Computed values

crystal; symmetry; case; functional; remark; calculated band gap [eV]; observed
NbBi6O12; R-3, rhombohedral; -; HSE06; -; 0.0; -
Ni2Mo3O8; P63mc; on the r2SCAN+U structure; HLE17; -; 1.1; band gap = 1.7 eV (polar hexagonal A2Mo3O8 (kamiokite type), single crystal, optical transmittance)
ordered InSb0.5As0.5; P212121, orthorhombic; -; HSE06; -; 0.6; InSb0.5As0.5 (alloy, zinc blende, F-43m): band gap = 0.11 eV (film, 5 K, magneto-infrared transmission)
ordered Hg0.5Zn0.5Te; I-42d, tetragonal; -; GGA-PBEsol; doubtful: the gap is so narrow that the bands may be crossed or inverted; 0.1; -
Y2SbTe; P4/mmm, tetragonal; -; HISS+SOC; -; 0.0; -
Ba2OClF; P3m1, trigonal; -; HSE06; -; 4.7; -
Sc7SbS5; Cmcm, orthorhombic; -; HSE06; -; 0.0; -
B2 PdCu; Pm-3m, cubic; -; HSE06; -; 0.0; band gap = 0 eV (metallic, no gap)